First-principles data

Crystal & Symmetry & Case & measured & Theory & Mean atomic volume [Å^3/atom] \\
\hline
Ge3Cl4F4 & C2 & - & - & r2SCAN+rVV10 & 22 \\
LaPdSb & P63/mmc & - & - & r2SCAN & 26 \\
Al3Cu & I4/mmm & - & - & PBEsol & 15 \\
As3NaTh2 & Immm & - & - & r2SCAN+rVV10 & 28 \\
LiO2V & Cmc21 & - & - & r2SCAN+U & 9 \\
zinc-blende CdTe & F-43m & - & volume 34.01 Å³/atom (diffraction) & PBE & 36 \\
GePtZr & F-43m & under 12 GPa pressure & GePtZr (Pnma) at ambient pressure: volume 16.91 Å³/atom (295 K, diffraction) & PBEsol & 18 \\
rubidium aluminium molybdate & P-3m1 & - & - & r2SCAN+rVV10 & 16 \\
La3SSn & Pm-3m & - & - & r2SCAN+rVV10 & 32 \\
N2TiY & P4/mmm & - & - & PBEsol & 12 \\
ordered Cd0.5Hg0.5S & P3m1 & under 4 GPa pressure & - & PBEsol & 24 \\
Mo3Ti & Cmmm & - & - & PBE & 16 \\
tetragonal silver mercuric iodide & - & - & volume 36.01 Å³/atom (diffraction) & r2SCAN+rVV10 & 36 \\
Pt3Th7 & P63mc & - & - & r2SCAN+rVV10 & 28 \\
I5KLa2 & I4/mcm & - & - & HSE06+D3 & 35 \\
elemental sodium & Im-3m & under 2 GPa pressure & Na (Im-3m) at ambient pressure: volume 37.98 Å³/atom (78 K, diffraction) & PET-OMAD-S (machine-learned potential) & 30 \\